DFT results

ZrTiO4 (Pmma), 2 + 2 superlattice / r2SCAN meta-GGA / volume: 12.9 Å³/atom
C4H6N6O3 (C2/c) / HSE06+D3 / volume: 9.7 Å³/atom [experiment: volume = 9.76 Å³/atom (100 K, diffraction)]
Zr5Si1.5Ga1.5 (P63/mcm), random alloy / r2SCAN meta-GGA / volume: 19.8 Å³/atom
Ag2ZnCd (I-4m2) / r2SCAN meta-GGA / volume: 17.2 Å³/atom
chalcopyrite CuAlS2 (I-42d) / r2SCAN+rVV10 / volume: 18.2 Å³/atom [experiment: volume = 18.38 Å³/atom (diffraction)]
Th6IrCl15 (Im-3m) / r2SCAN+rVV10 / volume: 32.1 Å³/atom
delafossite AgInO2 (R-3m) / DFT (PBE) / volume: 15.3 Å³/atom [experiment: volume = 14.63 Å³/atom (diffraction)]
Ca(OH)2 (P-3m1) / LAK / volume: 10.8 Å³/atom [experiment: volume = 10.96 Å³/atom (diffraction)]